Computed values

## Ni8Ir2Ge [C2/m], 193Ir nuclear gamma resonance (NGR) spectrum
r²SCAN results
isomer shift against Ir metal (Ir): 0.81 mm/s

## Ru2RhNi2Ga5 [R-3m], constrained to the Ru2RhNi2Al5 lattice
r²SCAN results
density of states within about 0.2 eV of the Fermi level: 0.375 states/eV per atom

## Na2VO(P2O7) [P21/c], (110) slab, O-terminated, with O and O beneath, from the bulk band edges
HSE06 results
surface ionization energy: 8.29 eV

## 3R-WS2 [R3m], at 1.5 GPa
PET-OMat-S+D3(BJ) (machine-learned potential) results
volume: 17.1 Å³ per atom
lab value: WS2 (R3m) at ambient pressure: volume = 17.74 Å³/atom (diffraction)

## Au8Al [C2/m]
HSE06 results
density of states within about 0.4 eV of the Fermi level: 0.249 states/eV per atom

## BiNiSe [P3m1]
r2SCAN+rVV10 results
unscreened plasma energy of free electrons: 5.17 eV
least unscreened plasma energy over polarisations: 3.90 eV
lowest plasmon: 8.08 eV
sunlight absorbed by an opaque piece: 39 %
daylight through a 10 nm film: 18 %
width of hyperbolic range: 0.00 eV

## BiB4O6(OH)3 [P-1]
r2SCAN+rVV10 results
field gradient Vzz (Bi): -45.2 ×10²¹ V/m²
field gradient's asymmetry (Bi): 0.32
quadrupole coupling size (Bi): 461 MHz
highest NQR line (Bi): 76.2 MHz

## Ti3Sn (211) [Pm-3m]
r2SCAN+rVV10 results
work function: 4.07 eV

## CrMnGaC [P-3m1]
r²SCAN results
mean Bader charge (Cr): 0.96 e
mean Bader charge (Mn): 0.83 e
mean Bader charge (Ga): -0.32 e
mean Bader charge (C): -1.46 e

## In4Ga3AlSb8 [Cm], substitutional silicon on the gallium site (site 2 of 3), 1 of 6 replaced
HSE06 results
remark: doubtful
substitution energy: 1.56 eV

## Rb2TbScTe4 [P2/m], terbium antisite on the scandium site, at the chemical potential limit most favorable to the defect
r2SCAN+rVV10 with HSE06 band edges results
formation energy with Fermi level in mid gap: 0.01 eV

## Sr3MgGeN4 [Pnna]
r²SCAN results
compliances at 0 K (S11): 7.20 1/TPa
compliances at 0 K (S22): 5.93 1/TPa
compliances at 0 K (S33): 8.83 1/TPa
compliances at 0 K (S12): -1.39 1/TPa
compliances at 0 K (S13): -2.80 1/TPa
compliances at 0 K (S23): -0.31 1/TPa

## ScRh3Al2 [P4/mmm]
r²SCAN results
electrons per atom (filled shells, Sc 3d): 1.8
band centre from the Fermi level (filled shells, Sc 3d): -3.01 eV
electrons per atom (filled shells, Rh 4d): 8.5
band centre from the Fermi level (filled shells, Rh 4d): -3.28 eV
electrons per atom (filled shells, Al 3p): 2.1
band centre from the Fermi level (filled shells, Al 3p): -4.41 eV

## P63/mmc TaS2(0001) on Pm-3n W(111)
r2SCAN+rVV10 results
work of separation: 2.76 J/m²
shortest distance across: 2.33 Å
contact potential: 1.82 eV

## C10H4Br2N4S4 [P21/c], at a pressure of 4 GPa
HISS results
theoretical band gap: 1.98 eV

## AlSb [P42/mnm]
r²SCAN results
theoretical band gap: 1.08 eV
lab value: AlSb (F-43m): band gap = 1.63 eV (300 K)

## RbTlGeOSe2 [C2/m]
r2SCAN+rVV10 results
nearest neighbours (Ge–O): 1.84 Å
nearest neighbours (Ge–Se): 2.29 Å
nearest neighbours (Tl–Se): 2.96 Å
nearest neighbours (Rb–O): 3.05 Å

## NaMn2NS (103) [P4mm]
r²SCAN results
remark: may be polar
surface energy: 0.67 J/m²

## C7H7N5O2S [P-1]
r2SCAN+rVV10 results
elastic constant (C45): 0.4 GPa
elastic constant (C46): -0.1 GPa
elastic constant (C56): -0.1 GPa

## ScAl7N8 [Cm], substitutional magnesium on the scandium site
DD-RSH-CAM results
remark: further charges may be stable
zero phonon line (electron capture at charge 0): 4.54 eV
relaxation energy (electron capture at charge 0): 0.89 eV
mean phonon energy (electron capture at charge 0): 74 meV
lower bound on the Huang Rhys factor (electron capture at charge 0): 12.1
classical barrier to nonradiative capture (electron capture at charge 0): 3.74 eV
emission peak if radiative (electron capture at charge 0): 3.65 eV

## AgMnCr4Se8 [F-43m]
r²SCAN results
formation energy: -0.78 eV per atom

## TiB [Pnma]
r²SCAN results
absorption of a small sphere in water (400 to 700 nm): 13 μm²/μm³
absorption of a small sphere in water (700 to 1350 nm): 6.5 μm²/μm³

## Sc6AgAl5 [Cmmm]
r²SCAN results
width of hyperbolic range: 0.00 eV
mean interband ε2 from 800 to 2500 nm: 22

## Sc5In2 [R-3m]
r²SCAN results
colour CIELAB (L*): 77
colour CIELAB (a*): 1
colour CIELAB (b*): 5
colour CIELAB (C*): 6